Simulation summary

Task: estimate the PET-MAD-S 1.6 (machine-learned potential) result for BiHfSb [No. 28] (periodic 2/2 multilayer).
Answer: volume per atom 25.7 Å³ per atom

Task: estimate the r2SCAN meta-GGA result for colusite TiCu₁₃Sb₃S₁₆.
Answer: Vzz(Ti) 0.00 ×10²¹ V/m², Vzz(Sb) 0.019 ×10²¹ V/m², EFG asymmetry (Sb) 0.00, Sb NQCC (absolute value) 0.248 MHz and highest nuclear quadrupole resonance frequency of antimony 0.074 MHz

Task: estimate the r2SCAN meta-GGA result for PtAu7 [Fm-3m].
Answer: magnetization M 0.00 Bohr magnetons per atom

Q: What does MACE-MPA-0 (machine-learned potential) give for Zr4TiIn [P4/mmm]?
A: The lowest optical phonon frequency at Γ (imaginary shown as negative) is 66.17 cm^-1.

Q: What does r2SCAN+rVV10 give for Bi₃ZnBa [No. 31]?
A: The Ba 5d partial density of states at the Fermi level per eV per Ba atom is 0.28, the Zn 3d partial density of states at the Fermi level per eV per Zn atom is 0.008, the Bi 6s partial density of states at the Fermi level per eV per Bi atom is 0.022 and the Bi 6p partial density of states at the Fermi level per eV per Bi atom is 0.40.

Q: What does r2SCAN+rVV10 give for C₁₂H₁₅ClN₄O₃ [No. 2]?
A: The convex hull distance ΔE_hull is 206 meV per atom, the E_coh is 4.75 eV atom⁻¹ and the volumetric mass density is 1.53 g/cm^3.

Task: estimate the r2SCAN meta-GGA result for BiGdSrRaO₆ [No. 15].
Answer: distance between the nearest bismuth and oxygen atoms 2.10 angstrom, distance between the nearest gadolinium and oxygen atoms 2.25 angstrom, distance between the nearest strontium and oxygen atoms 2.60 angstrom and distance between the nearest radium and oxygen atoms 2.87 angstrom

Q: What does r2SCAN meta-GGA give for Sn₄Zr₅ [No. 193]?
A: The lightness (L*) is 74, the a* is 4, the b* is 2 and the C* (CIELAB color) is 5.

Q: What does r2SCAN meta-GGA give for zirconium germanate [No. 141] (ε_biax = +1% in the (001) plane)?
A: The unit-cell parameter a is 6.779 angstrom, the lattice parameter c is 6.235 angstrom, the volumetric mass density is 5.281 g/cm^3, the average distance from each atom to its closest neighbor is 1.814 angstrom, the smallest first-neighbour distance of germanium is 1.746 angstrom and the distance from Ge to its farthest first-shell neighbor is 1.746 angstrom.
Experiment gives unstrained ZrGeO4 (I41/amd) a = 6.694, c = 6.265 Å (powder, X-ray diffraction).

Q: What does r2SCAN+rVV10 with HSE06 band edges give for MgCl2 on SnS?
A: The band offset CBM(MgCl₂) − CBM(SnS) is 1.11 eV.

Task: estimate the r2SCAN meta-GGA result for TiSc₃Mg₂S₈ [No. 166] (remark: has imaginary modes; without LO-TO splitting).
Answer: highest optical phonon frequency at Γ 369 cm^-1

Q: What does r2SCAN meta-GGA give for Zr2B [Cmcm]?
A: The reflectance dip wavelength is 470 nm and the reflectivity at the bottom of the spectral dip is 43 %.